{"compound": "HfIrCuIn", "space_group": "F-43m", "method": "r2SCAN", "number of electrons in occupied 5d states per Hf atom": 3.1, "barycentre of the filled part of the Hf 5d band referenced to the Fermi energy [eV]": -2.89, "number of electrons in occupied 5d states per Ir atom": 8.1, "barycentre of the filled part of the Ir 5d band referenced to the Fermi energy [eV]": -2.86, "number of electrons in occupied 3d states per Cu atom": 9.7, "barycentre of the filled part of the Cu 3d band referenced to the Fermi energy [eV]": -3.39}
{"compound": "Ca-Ru-Zn compound CaRu2Zn3", "space_group": "P6/mmm", "method": "r2SCAN", "ε_2^inter(3 eV)": 11, "ε_2^inter(5 eV)": 4.3}
{"compound": "Mg3NpN4", "space_group": "I4/mmm", "method": "r2SCAN", "electron DOS effective mass [m0]": 5.7, "CB effective density of states at 300 K [per cm³]": 3.4e+20, "energy separation to the next conduction band of the same spin [eV]": 0.00, "effective mass (holes) [m0]": 1.8, "effective hole mass for density of states calculations [m0]": 4.6, "effective density of states for holes at T = 300 K [per cm³]": 2.5e+20}
{"compound": "C6H8N3O9PPb", "space_group": "P-1", "method": "r2SCAN+rVV10", "volume [Å^3/atom]": 10.6, "observed": "volume = 11.02 Å³/atom (213 K, diffraction)"}
{"compound": "indium chromium gallium fluoride (InCrGaF6)", "space_group": "C2", "method": "AM05", "total magnetic moment per atom [μB/atom]": 0.44}
{"compound": "Cs2MoBr4Cl2", "space_group": "C2/m", "method": "r2SCAN+U+rVV10", "volume [Å^3/atom]": 32.1}
{"compound": "yttrium bismuth antimonide (Y5BiSb4)", "space_group": "R-3m", "method": "r2SCAN+rVV10", "DOS at the Fermi level (SOC included) [per eV per atom]": 0.14}
{"compound": "Tb-Ni-Al compound TbNiAl", "space_group": "P-62m", "method": "r2SCAN", "partial DOS of Tb 5d states at E_F per eV and Tb atom": 0.80, "partial DOS of Ni 3d states at E_F per eV and Ni atom": 0.48, "partial DOS of Al 3p states at E_F per eV and Al atom": 0.63}
{"compound": "Zr-Co-Ni compound Zr8CoNi3", "space_group": "P422", "method": "PBEsol", "bulk modulus [GPa]": 130}
{"compound": "WC-type RuB", "system": "(10-10) plane strained biaxially by +2%", "method": "PET-OMAD-S (machine-learned potential)", "lowest zone-centre optic mode frequency (negative when imaginary) [cm^-1]": 538.8}
{"compound": "CaGaI3", "space_group": "C2/m", "method": "r2SCAN+rVV10", "EFG V_zz (Ca) [×10²¹ V/m²]": 0.51, "η of the EFG at Ca": 0.12, "unsigned quadrupole coupling constant (QCC) of Ca [MHz]": 0.503, "highest-frequency Ca NQR line [MHz]": 0.108, "EFG V_zz (Ga) [×10²¹ V/m²]": 1.00, "η of the EFG at Ga": 0.39}
{"compound": "Hf-Pt-Cu compound HfPtCu2", "space_group": "P4/mmm", "method": "SCAN", "formation energy [eV atom⁻¹]": -0.44}
{"compound": "KAsHf2O6", "space_group": "Amm2", "method": "PBEsol", "harmonic mean of the directional hole effective masses [m0]": 1.839}
{"compound": "Na4InI5", "space_group": "Immm", "method": "r2SCAN+D4", "formation energy [eV atom⁻¹]": -1.44}
{"compound": "Sr2Ni3ZnGa4", "space_group": "P-4m2", "method": "PBEsol", "density of states within about 0.2 eV of the Fermi energy [states/eV per atom]": 0.663, "Hill-averaged shear modulus G_H [GPa]": 24.73, "VRH-averaged elastic modulus E [GPa]": 67.43, "stiffness matrix element C11 [GPa]": 128.1, "stiffness matrix element C12 [GPa]": 40.00, "stiffness matrix element C13 [GPa]": 76.28}
{"compound": "(0001) Mo3Se4S2 surface", "space_group": "P3m1", "system": "terminated by S over Mo, S and Se, from the bulk band edges", "method": "HSE06", "E_vac − E_VBM [eV]": 5.61}
{"compound": "strontium zirconium oxide (SrZrO3)", "space_group": "P4/mbm", "method": "r2SCAN", "volume [Å^3/atom]": 14.0, "observed": "SrZrO3 (Pnma): volume = 13.79 Å³/atom (diffraction)"}
{"compound": "Rb4OICl", "space_group": "Cmcm", "method": "r2SCAN+rVV10", "unsigned quadrupole coupling constant (QCC) of I [MHz]": 70.1, "highest-frequency I NQR line [MHz]": 20.6, "EFG V_zz (Cl) [×10²¹ V/m²]": -0.77, "η of the EFG at Cl": 0.61, "unsigned quadrupole coupling constant (QCC) of Cl [MHz]": 1.51, "highest-frequency Cl NQR line [MHz]": 0.801}
{"compound": "Sc-Pt-Cu compound ScPtCu4", "space_group": "F-43m", "method": "r2SCAN", "ratio of absorption cross-section to particle volume for a small sphere suspended in water at wavelengths of 400 to 700 nm [μm²/μm³]": 15, "ratio of absorption cross-section to particle volume for a small sphere suspended in water at wavelengths of 700 to 1350 nm [μm²/μm³]": 7.6}
{"compound": "Au-Cu-Zn compound AuCu2Zn", "space_group": "Pmm2", "system": "(110) surface, 10.8 Å thin film", "method": "HSE06", "density of states within about 0.2 eV of the Fermi energy [states/eV per atom]": 0.278}
{"compound": "ordered In0.5Ga0.5Te", "space_group": "P3m1", "method": "HSE06+D3", "bulk modulus [GPa]": 3}
{"compound": "sodium cobalt sulfide (Na2CoS2)", "space_group": "Ibam", "method": "r2SCAN", "Na RMS displacement per axis at 298 K [Å]": 0.153, "Co RMS displacement per axis at 298 K [Å]": 0.112, "S RMS displacement per axis at 298 K [Å]": 0.122}
{"compound": "Hf-Fe-Ni compound Hf3Fe2Ni", "space_group": "P4/mmm", "system": "[100] axis strained uniaxially by +2%", "method": "HSE06", "lowest zone-centre optic mode frequency (negative when imaginary) [cm^-1]": 57.00}
{"compound": "Mg2TiO2(BO3)", "space_group": "Pbam", "method": "r2SCAN", "volume [Å^3/atom]": 9.7}
{"compound": "Cu2CdGeSe3S", "space_group": "Cm", "system": "(110) surface, ending in half a plane of Cd over Se", "method": "r2SCAN", "average surface energy [J m-2]": 0.51, "mean tensile surface stress averaged over in-plane directions [N/m]": -0.1}
{"compound": "amorphous Al65La35 oxide", "method": "r2SCAN+rVV10", "remark": "a learned potential made the glass", "ρ [g cm⁻³]": 4.61}
{"compound": "Mg-Ag-In compound Mg6AgIn2", "space_group": "P-62m", "method": "r2SCAN", "ε_2^inter(0.5 eV)": 115, "ε_2^inter(0.75 eV)": 66, "ε_2^inter(1 eV)": 42, "ε_2^inter(1.25 eV)": 41, "ε_2^inter(1.5 eV)": 62, "ε_2^inter(2 eV)": 23}
{"compound": "Ba3Zr2S7", "space_group": "I4/mmm", "method": "HSE06 + SOC", "undoped electrical conductivity over relaxation time at 600 K [×10¹⁸ per Ω m s]": 6.6e-05, "undoped electrical conductivity over relaxation time at 900 K [×10¹⁸ per Ω m s]": 0.0067}
{"compound": "BaCaTa2O7", "space_group": "Immm", "system": "electrons", "method": "r2SCAN + SOC", "Seebeck coefficient α for a doping density of 1e+18/cm³ at 900 K [μV/K]": -634, "Seebeck coefficient α for a doping density of 1e+19/cm³ at 900 K [μV/K]": -436, "Seebeck coefficient α for a doping density of 1e+20/cm³ at 900 K [μV/K]": -242, "Seebeck coefficient α for a doping density of 1e+21/cm³ at 900 K [μV/K]": -69}
{"compound": "silver oxide (Ag3O)", "space_group": "P-31m", "method": "r2SCAN", "C11 [GPa]": 144, "C12 [GPa]": 79.5, "C13 [GPa]": 105, "C33 [GPa]": 167, "C44 [GPa]": 47.5, "C15 [GPa]": 20.6}
{"compound": "Pb2Cu(OH)2Cl3", "space_group": "I4_1/acd", "method": "r2SCAN+rVV10", "EFG V_zz (O) [×10²¹ V/m²]": 9.72, "η of the EFG at O": 0.07, "unsigned quadrupole coupling constant (QCC) of O [MHz]": 6.02, "highest-frequency O NQR line [MHz]": 1.80, "EFG V_zz (H) [×10²¹ V/m²]": 4.04, "η of the EFG at H": 0.00}
{"compound": "mercury plutonium oxide (HgPu2O2)", "space_group": "I4/mmm", "method": "r2SCAN", "EFG V_zz (O) [×10²¹ V/m²]": 0.75, "unsigned quadrupole coupling constant (QCC) of O [MHz]": 0.465, "highest-frequency O NQR line [MHz]": 0.138}